Simulation summary

KZnAs in P63/mmc
functional: LDA
calculated energy gap: 0.5 eV

La$_3$AgCd$_3$Sn$_2$ in #189
functional: r2SCAN
crystallographic density D$_x$: 7.49 g/cm³
energy above the convex hull of competing phases: -13 meV per atom
E$_{coh}$ per atom: 3.35 eV atom⁻¹
density of states at the Fermi level: 0.33 per eV per atom

Na$_3$CuSn$_2$S$_6$ in #173
functional: r2SCAN
ε$_∞$: 6.47
frequency of the lowest-lying optical mode: 36 cm^-1
wavenumber of the highest vibrational mode at the Brillouin zone center with TO–LO splitting: 332 cm^-1
maximum principal refractive index n$_{max}$: 2.72
average Sn BEC: 3.84 e

sphalerite-type CdSe, (001) biaxial strain, ε = -1%
functional: PBE
directionally averaged hole effective mass (harmonic mean): 0.158 m_0
energy relative to the unstrained structure: 0.633 meV per atom
⟨σ$_∥$⟩ (tension positive): -0.355 GPa
experimental value: unstrained CdSe (P63mc): hole mass = 0.6 m_e

Li$_3$Al$_2$ in #166, same cell size and shape as Li$_3$In$_2$
functional: PBEsol
density of states within about 0.2 eV of the Fermi energy: 0.221 states/eV per atom

ZB GaAs
functional: PBE
mean atomic volume: 24 Å³ per atom
experimental value: volume = 22.59 Å³/atom (diffraction)

BaBe$_2$O$_3$ in #70
functional: r²SCAN+rVV10
crystallographic density D$_x$: 4.29 g/cm³
E$_{coh}$ per atom: 6.02 eV atom⁻¹

Os$_2$MoAl in #225
functional: r2SCAN
highest magnetic moment on any atom: 0.38 μ_B
saturation magnetisation μ_0M_s: 0.00 T
absolute spin polarisation at the Fermi level: 0.0 %
energy by which FM order is favored over the best competing order: -7 meV per magnetic atom

K2MgF4 in I4/mmm
functional: HSE06
calculated energy gap: 8.8 eV

CrFeGa2 in P4/mmm
functional: PBE
lattice parameter a: 2.980 Å
c lattice constant: 6.024 Å
crystallographic density D$_x$: 7.674 g/cm³
average nearest-neighbor distance: 2.553 Å
shortest Cr nearest-neighbour distance: 2.671 Å
d$_{max}$ from Cr to its first coordination shell: 3.012 Å

ThHf(CN2)N2 in Cmcm
functional: r2SCAN
ε$_∞$: 6.10
min. optical phonon freq. (Γ point): 44 cm^-1
wavenumber of the highest vibrational mode at the Brillouin zone center with TO–LO splitting: 2072 cm^-1
mean wavenumber of the polar vibrational modes: 89 cm^-1

LiCuF$_4$ in #14
functional: r2SCAN
crystallographic density D$_x$: 3.96 g/cm³
E$_{coh}$ per atom: 3.69 eV atom⁻¹